formula, source, unit cell volume
"CrNb3S6 (hexagonal Nb3CoS6 type, P6322, 20 atoms per cell, powder x-ray diffraction)", measured, "345.4 Å³, or 17.27 Å³ per atom"
"KUSi2O7 (P4/mbm, 44 atoms per cell, 293 K, diffraction)", measured, "690.4 Å³, or 15.69 Å³ per atom"
"Cd(OH)2 (P-3m1, 5 atoms per cell)", measured, "48.84 Å³, or 9.77 Å³ per atom"
"CuH5C2O4Cl (P21/c, 52 atoms per cell, 100 K, diffraction)", measured, "540.9 Å³, or 10.40 Å³ per atom"
"ZrSiO4 (I41/amd, 24 atoms per cell, diffraction)", measured, "262.8 Å³, or 10.95 Å³ per atom"
"SrHBr (PbFCl type, P4/nmm, Z = 2)", measured, "131.2 Å³, or 21.86 Å³ per atom"
"SiO2 (low-cristobalite, P41212, 12 atoms per cell, X-ray diffraction)", measured, "171.9 Å³, or 14.32 Å³ per atom"
"Pu2Co (P-62m, Z = 3, X-ray diffraction)", measured, "191.9 Å³, or 21.32 Å³ per atom"
"La4Mn2As5 (P-3m1, 11 atoms per cell, powder X-ray diffraction)", measured, "287.1 Å³, or 26.10 Å³ per atom"
"Rb2U3I4O20 (P-1, 29 atoms per cell, diffraction)", measured, "490 Å³, or 16.90 Å³ per atom"
"YCo5 (P6/mmm, 6 atoms per cell, diffraction)", measured, "84.1 Å³, or 14.02 Å³ per atom"
"Ba5Cu4ClF17 (P-62m, 81 atoms per cell, diffraction)", measured, "1277 Å³, or 15.76 Å³ per atom"
"Na4Li5B3O9 (C2/c, 84 atoms per cell, diffraction)", measured, "840.4 Å³, or 10.00 Å³ per atom"
"Ti3Co5B2 (P4/mbm, 20 atoms per cell, XRD)", measured, "218.9 Å³, or 10.95 Å³ per atom"
"B13N2 (R-3m, hexagonal axes, Z = 3, polycrystal, X-ray diffraction)", measured, "316.2 Å³, or 7.03 Å³ per atom"
"V2O5 (Pmn21, Z = 2, diffraction)", measured, "178.8 Å³, or 12.77 Å³ per atom"
"C4H6AsN2IF6 (Pa-3, 80 atoms per cell, 100 K, diffraction)", measured, "1033 Å³, or 12.91 Å³ per atom"
"CsMgPO4 (P21/c, Z = 4, 200 K, diffraction)", measured, "472.2 Å³, or 16.86 Å³ per atom"
"Cu6Hg3Sb4S12 (gruzdevite, R3, hexagonal axes, 75 atoms per cell)", measured, "1578 Å³, or 21.04 Å³ per atom"
"Li2Sb (Mg2Ga type, P-62c, 18 atoms per cell, X-ray diffraction)", measured, "356.9 Å³, or 19.83 Å³ per atom"
"Bi2Se3 (rhombohedral, R-3m, hexagonal axes, 15 atoms per cell, 300 K, hexagonal setting, powder XRD)", measured, "426 Å³, or 28.40 Å³ per atom"
"SrBeH4O4 (I41/acd, 160 atoms per cell, 293 K, diffraction)", measured, "1566 Å³, or 9.79 Å³ per atom"
"Sr4Bi3 (I-43d, 28 atoms per cell, single crystal, single-crystal X-ray diffraction)", measured, "1031 Å³, or 36.81 Å³ per atom"
"Zn2SnO4 (spinel, Fd-3m, 56 atoms per cell)", measured, "649.5 Å³, or 11.60 Å³ per atom"
"C10H22Cl2CuN2O8S2 (P-1, Z = 1, 100 K, diffraction)", measured, "443.3 Å³, or 9.43 Å³ per atom"
"K3Cu2Bi5S10 (Pnnm, 40 atoms per cell, diffraction)", measured, "1012 Å³, or 25.30 Å³ per atom"
"CuN3 (tetragonal, I41/a, Z = 8, 298 K)", measured, "418.3 Å³, or 13.07 Å³ per atom"
"FeBr2 (CdI2 type (C6), P-3m1, Z = 1)", measured, "75.26 Å³, or 25.09 Å³ per atom"
"ErH2 (fluorite, Fm-3m, Z = 4, 298 K)", measured, "134.8 Å³, or 11.24 Å³ per atom"
"ScF3 (P63/mmc, Z = 6, 305 K, diffraction)", measured, "424.5 Å³, or 17.69 Å³ per atom"
"YZn (Pm-3m, 2 atoms per cell, diffraction)", measured, "45.12 Å³, or 22.56 Å³ per atom"
"InSb (F-43m, 8 atoms per cell, diffraction)", measured, "270.8 Å³, or 33.86 Å³ per atom"